Simulation summary

Q: What does DFT-HSE06 give for copper aluminum ditelluride in Pca21, no. 29?
A: The computed band gap is 1.68 eV.
As measured, CuAlTe2 (I-42d) has a band gap of 2.06 eV.